r²SCAN gives the (100) surface of CoFe (Cmmm) (5.6 Å film) a magnetic moment per atom of 2.45 μB per atom.
r²SCAN predicts that ScCrFeSi2 (P42/mmc) has a maximum local moment m_max of 2.11 μ_B, a saturation magnetisation μ_0M_s of 0.63 T, a spin polarization ratio at the Fermi energy (absolute value) of 2 % and a FM stabilisation energy against the most favourable competing order of 21 meV per magnetic atom.
GGA-PBE predicts that ScAg2 (I4/mmm) has a D(E) averaged from about 0.2 eV below to about 0.2 eV above E_F of 0.422 states/eV per atom and a Fermi velocity averaged over the Fermi surface of 4.974 10⁵ m/s.
LDA gives Sc3Ga2Al3N8 (Pm) an electron band mass of 0.31 m_0.
When unstrained Al (Fm-3m) is measured, the plasma energy is 14.98 eV and the product of resistivity and mean free path is 7.6 10⁻¹⁶ Ω m² (single crystal, by Fuchs' model, residual resistivity against thickness). GGA-PBEsol gives Al (+1% [110] uniaxial strain) a D(E) averaged from about 0.2 eV below to about 0.2 eV above E_F of 0.388 states/eV per atom, a Fermi velocity averaged over the Fermi surface of 14.89 10⁵ m/s, a Drude plasma energy ħω_p averaged over directions of 12.44 eV, a ⟨ρλ⟩ (orientational average) of 5.015 10⁻¹⁶ Ω m², an elastic strain energy of 0.826 meV/atom and an axial stress under uniaxial loading (tensile positive) of 1.304 GPa.
r2SCAN+U predicts that NbVF6 (Fm-3m) has a crystallographic density D_x of 3.26 g/cm³ and a decomposition energy (negative if stable) of 5 meV/atom.
PBEsol with the coupling to phonons gives Zr2CI2 (P-3m1) an electronic heat capacity coefficient γ_el of 1.95 mJ/(mol K²).
GGA-PBE predicts that InAl2NAs2 (I-4m2) (+2% biaxial strain in the (001) plane) has an elastic strain energy of 5.995 meV/atom and a mean in-plane stress (negative in compression) of 2.413 GPa.
PBEsol, fully quasi-harmonic gives cubic perovskite SrPdH3 a mean linear thermal expansion coefficient at 300 K (full QHA, PBEsol) of 15.9 ppm/K.
GGA-PBE predicts that Ta3Ni3BP2 (P-62m) has an E_form of -0.58 eV atom⁻¹.
r2SCAN+U+rVV10 gives NbMoCl7 (C2/m) a crystallographic density D_x of 3.20 g/cm³ and a decomposition energy (negative if stable) of 39 meV/atom.
Experiment gives unstrained MgAg (Pm-3m) a volume of 16.85 Å³/atom (diffraction). LDA gives B2 MgAg (Pm-3m) (+4.5% isotropic strain within the (001) plane) (remark: doubtful: the k-mesh, or the interpolation on it, may be too coarse) a volume of 17.7 Å³ per atom.
r²SCAN predicts that LuUO4 (Fddd) has a crystallographic density D_x of 10.55 g/cm³ and a cohesive energy of 7.28 eV atom⁻¹.
LDA gives RbNa3Br4 (Pm-3m) a v_L (polycrystal) of 3.292 km/s, a polycrystalline transverse sound velocity of 1.779 km/s and a Debye temperature from elastic constants of 193.3 K.
r²SCAN predicts that KMn4P3 (P4/mmm) has a crystallographic density D_x of 3.68 g/cm³, a decomposition energy (negative if stable) of -11 meV/atom and a cohesive energy of 3.63 eV atom⁻¹.
r²SCAN predicts that KScO2 (R-3m) has an electron large-polaron effective mass of 1.420 m_0, a Fröhlich polaron coupling constant α_e of conduction-band electrons of 2.70, a large electron polaron binding energy of 200.6 meV, a Fröhlich polaron coupling constant α_h of valence-band holes of 3.67 and an E_b of the large hole polaron of 272.3 meV.